First-principles data

crystal & space group & case & theory & remark & result & measured \\
\hline
trigonal Bi$_{6}$Au$_{2}$Pt & P$\bar{3}$1m, No. 162 & - & r2SCAN+rVV10 & - & interband ε2 (0.5 eV) 112; interband ε2 (0.75 eV) 90; interband ε2 (1 eV) 69; interband ε2 (1.25 eV) 49; interband ε2 (1.5 eV) 36; interband ε2 (2 eV) 22 & - \\
Nb2AsP & Cm & +3% uniaxial strain along [001] & r2SCAN meta-GGA & - & lattice constant a 12.04 Å; lattice constant b 3.366 Å; lattice constant c 10.47 Å; density 7.159 g/cm³; mean distance to the nearest neighbour 2.571 Å; shortest distance from As to its first shell of neighbours 2.603 Å & - \\
T2-Al$_{2}$MgC$_{2}$ & - & Mg-on-Al antisite ($\mathrm{Mg_{Al}}$) & DD-RSH-CAM & further charges may be stable & transition level above valence band (0/-1) 0.15 eV; transition level below conduction band (0/-1) 2.48 eV & - \\
monoclinic AuP$_{2}$O$_{6}$ & C2/c, No. 15 & - & HSE06 hybrid DFT & - & theoretical least direct gap 2.73 eV; theoretical band gap with spin-orbit coupling 2.55 eV & - \\
monoclinic Ni$_{7}$Nb$_{2}$ & C2/m, No. 12 & shear strain of +1.5% between the [100] and [010] directions & DFT (PBEsol) & - & theoretical band gap 0.00 eV & - \\
tetragonal VNbAlO$_{6}$ & P4$_{2}$nm, No. 102 & - & r2SCAN+U & - & energy above hull 36 meV/atom; density 4.87 g/cm³ & - \\
trigonal EuAt$_{2}$ & P$\bar{3}$m1, No. 164 & - & r2SCAN+rVV10 shifted to the HSE06 gap & - & refractive index at 589 nm (across c) 2.13; refractive index at 589 nm (along c) 2.04 & - \\
tetragonal K$_{3}$SiH$_{7}$ & P4/mbm, No. 127 & - & r2SCAN meta-GGA & - & hole mass (harmonic mean over directions) 1.590 m_e & - \\
Y3RuGe2 & Pnma & - & r2SCAN meta-GGA & - & energy of formation -0.81 eV per atom & - \\
hexagonal In$_{3}$AuBa$_{3}$Ge$_{2}$ & P$\bar{6}$2m, No. 189 & - & r2SCAN meta-GGA & - & reflectance (450 nm) 60 %; reflectance (550 nm) 55 %; reflectance (633 nm) 60 %; reflectance (650 nm) 60 % & - \\
cubic double perovskite strontium nickel tungstate & - & - & vdW-DF-cx & - & largest spin moment on one atom 1.591 μB & Sr2NiWO6 (tetragonal B-site ordered double perovskite, I4/m): ordered moment 1.9 μB (for Ni, 1.5 K, neutron powder diffraction) \\
BaB2S4 & R-3c & - & r2SCAN+rVV10 shifted to the HSE06 gap & - & refractive index at long wavelengths 2.10; electronic permittivity 4.40; refractive index at 589 nm 2.19; birefringence at long wavelengths 0.359; birefringence at 589 nm 0.418; Abbe number 17 & - \\